First-principles data

Within r2SCAN+rVV10, ruthenium aluminide (110)/Al-terminated Ti₂AlN(0001) (211 MAX structure) (remark: this method failed its lab check) is found to have a work of separation of 4.02 J/m², a work of adhesion (at most twice the metal's surface energy) of 4.02 J/m² and a contact angle of 61 degrees.
Within r2SCAN, LiMgIrO₄ (No. 74) is found to have a formation energy of -1.8 eV/atom.
In the lab, C2H6N2O (P212121) shows a volume of 8.53 Å³/atom (130 K, diffraction). C₂H₆N₂O (No. 19) was studied in r2SCAN+rVV10, where its volume equals 8 Å³/atom.
Within r2SCAN, Ba₅SrMg₆ (No. 71) is found to have a states at the Fermi level per eV per atom of its element (Ba 5d) of 1.08 and a states at the Fermi level per eV per atom of its element (Sr 4d) of 0.95.